ordered Mg0.5Zn0.5O (P63mc, hexagonal)
functional: PBEsol
cell volume per atom: 11.9 Å3/atom

Ba2TiSnO6 (Amm2, orthorhombic)
functional: r2SCAN
total magnetic moment per atom: 0.00 Bohr magnetons per atom

DyIr3B2 (P6/mmm, hexagonal)
functional: r2SCAN with the coupling to phonons
Sommerfeld constant γ from r2SCAN: 8.49 mJ/(mol K²)

LuMoRu2 (Fm-3m)
functional: r2SCAN+rVV10
cell volume per atom: 16.0 Å3/atom

KCO2(NO3) (P1, triclinic)
functional: HSE06, on the structure from r2SCAN
optical dielectric constant ε_∞ calculated with HSE06: 1.96

CmRu2Si2 (I4/mmm, tetragonal)
functional: r2SCAN
remark: the magnetic order is undecided
maximum on-site magnetic moment: 6.90 Bohr magnetons
μ_0M_s: 0.98 T
Fermi-level spin polarization magnitude: 14 %
energy of the lowest non-ferromagnetic order relative to the ferromagnetic state: 1 meV per magnetic atom

SbOBr (C2/m, monoclinic)
functional: r2SCAN+D4
density: 5.00 g/cm^3
signed distance to the hull of all other phases (positive above): 8 meV atom⁻¹

SnSi2Ge3 (I-4m2, tetragonal), +2.4% shear strain between [100] and [001]
functional: HSE06
computed bandgap: 0.62 eV

delta-Tb2Si2O7 (Pnma, orthorhombic)
functional: r2SCAN
remark: 4f moments left out
total magnetic moment per atom: 0.00 Bohr magnetons per atom

K2In7 (P-3m1, trigonal)
functional: r2SCAN
density: 5.48 g/cm^3
signed distance to the hull of all other phases (positive above): 50 meV atom⁻¹
cohesive energy of the solid: 2.26 eV per atom
electronic DOS g(E_F): 0.46 per eV per atom

Fe2BTe4O12 (I212121, orthorhombic)
functional: r2SCAN+U
K_0: 28 GPa

ordered Sr0.5Ca0.5 (P-3m1, trigonal)
functional: r2SCAN+rVV10
total magnetic moment per atom: 0.12 Bohr magnetons per atom

ψ-Au3In2
functional: r2SCAN+rVV10
E_f: -0.20 eV per atom

rhombohedral Sb2Te3 (R-3m, rhombohedral)
functional: rev-vdW-DF2
density: 6.35 g/cm^3
signed distance to the hull of all other phases (positive above): -30 meV atom⁻¹
electronic DOS g(E_F): 0.00 per eV per atom
expt.: density 6.5 g/cm³ (rhombohedral)

MgZnFe4O8 (R3m, rhombohedral)
functional: r2SCAN
total magnetic moment per atom: 0.71 Bohr magnetons per atom
expt.: Mg0.5Zn0.5Fe2O4 (alloy, Fd-3m): saturation moment per atom 0.7 μB

PtCu3 (Pm-3m, cubic), -0.75% biaxial strain in the (111) plane
functional: PBEsol
density of states N(E) averaged over approximately E_F ± 0.2 eV: 0.471 states/eV per atom
average Fermi velocity: 5.139 10⁵ m/s
direction-averaged Drude plasma frequency: 6.654 eV
ω_p (basal plane): 6.748 eV
c-axis Drude plasma frequency: 6.463 eV
(ρλ)_avg over directions: 8.684 10⁻¹⁶ Ω m²

Cd2P2O7 (P-31m)
functional: r2SCAN
total magnetic moment per atom: 0.00 Bohr magnetons per atom

Ca9Ag (Cmcm)
functional: PBE
E_f: -0.07 eV per atom

NiPtSi (Pnma, orthorhombic), no spin
functional: r2SCAN
cell volume per atom: 12.6 Å3/atom

TiP-type ZrAs, +2.4% biaxial strain in the (0001) plane
functional: PBEsol
density of states N(E) averaged over approximately E_F ± 0.2 eV: 0.337 states/eV per atom
strain energy: 12.59 meV atom⁻¹
avg. in-plane stress (+ = tension): 4.118 GPa

Sr2FeO3Cl (P4/nmm)
functional: r2SCAN
density: 4.73 g/cm^3
signed distance to the hull of all other phases (positive above): -30 meV atom⁻¹
cohesive energy of the solid: 5.21 eV per atom

CsCl-type CoBe
functional: PBE
cell volume per atom: 8.7 Å3/atom
expt.: volume 8.85 Å³/atom (diffraction)

BaAlGeH (P3m1)
functional: DD-r2SCANH with spin-orbit coupling
lowest direct band-to-band transition energy minus band gap in DD-r2SCANH: 0.46 eV

La2CuPaO6 (P63/mmc, hexagonal)
functional: r2SCAN
computed minimum direct band gap: 2.47 eV